Calculated properties

SevenNet-0 (machine-learned potential) predicts that TlVF6 (thallium vanadium fluoride) (R-3, no. 148) (on the lattice of TlCrF6) has a c11 of 21.68 GPa, a c12 of 9.17 GPa, a c13 of 12.50 GPa, a c33 of 29.63 GPa and a c44 of 11.55 GPa.
DFT (PBEsol) predicts that the Nb-Mo-Ti compound NbMoTi6 (P4/mmm, no. 123) (remark: doubtful: the cell is unstable against strain in DFT) has a c11 of 137.1 GPa, a c12 of 153.6 GPa, a c13 of 115.9 GPa, a c33 of 207.8 GPa and a c44 of 26.92 GPa.
SevenNet-l3i5 (machine-learned potential) gives GeMoSiTaTi2 (P4mm, no. 99) (1 + 1 superlattice) a c11 of 201.8 GPa, a c12 of 213.6 GPa, a c13 of 127.5 GPa, a c33 of 261.8 GPa, a c44 of 40.41 GPa and a frequency of the highest optical mode at Γ in the computed cell of 376.9 cm^-1.
DFT (PBEsol) gives Cu2LaO2ScTe2 (P4mm, no. 99) (remark: doubtful: the cell is unstable against strain in DFT) a c11 of 157.2 GPa, a c12 of 47.81 GPa, a c13 of 56.44 GPa, a c33 of 103.0 GPa and a c44 of -8.12 GPa.
RPBE gives braunite Mn7O12Si (remark: in the listed cell's axes, as a mean over any domains of the calculated Fdd2 structure) a c11 of 225 GPa, a c12 of 104 GPa, a c13 of 109 GPa, a c33 of 261 GPa, a c44 of 70.1 GPa and a c66 of 49.2 GPa.
MACE-MPA-0 (machine-learned potential) gives Cd2Ge2O7Zn (P-42_1m, no. 113) a c11 of 69.99 GPa, a c12 of 13.35 GPa, a c13 of 4.09 GPa, a c33 of 82.51 GPa and a c44 of -99.20 GPa.
DFT (PBEsol) gives the Cu-Sn-Bi compound CuSnBi (P-43m, no. 215) a c11 of 107.4 GPa, a c12 of 52.28 GPa and a c44 of -0.84 GPa.
HSE12s gives BaLaN (barium lanthanum nitride) (P4/nmm, no. 129) (remark: doubtful: the cell is unstable against strain in DFT) a c11 of 42.28 GPa, a c12 of 64.13 GPa, a c13 of 8.19 GPa, a c33 of 18.24 GPa and a c44 of 13.62 GPa.
PET-OMat-S (machine-learned potential) predicts that the Co-Sn compound CoSn8 (P-62m, no. 189) has a c11 of 36.07 GPa, a c12 of 39.97 GPa, a c13 of 36.85 GPa, a c33 of 64.81 GPa and a c44 of 14.86 GPa.
DFT (r2SCAN) gives PtCoGeSi (P4mm) (on the lattice of PtTiGeSi) (remark: doubtful: differences from other cells or methods may come from unequal k-meshes, smearings or other settings) a c11 of 16.69 GPa, a c12 of 76.00 GPa, a c13 of 77.63 GPa, a c33 of 113.8 GPa and a c44 of 59.29 GPa.
As measured, Y (P63/mmc) has a C11 of 77.9 GPa (295 K, measured values compiled by Hearmon) and a C13 of 21 GPa (hcp, single crystal, 350 K). BEEF-vdW gives α-Y a c11 of 73.1 GPa and a c13 of 22.3 GPa.
DFT (PBEsol) gives Pd6Au2Mg3Cd (I4mm) (remark: doubtful: the cell is unstable against strain in DFT) a c11 of 223.6 GPa, a c12 of 43.15 GPa, a c13 of 120.4 GPa, a c33 of 182.9 GPa and a c44 of 67.61 GPa.
MACE-MPA-0 (machine-learned potential) predicts that Ti2PdCu (P4/mmm) (remark: doubtful: it relaxed to a cell whose proportions differ from the given one's by over 8%) has a c11 of 138.4 GPa, a c12 of 151.1 GPa, a c13 of 113.9 GPa, a c33 of 132.8 GPa and a c44 of 56.87 GPa.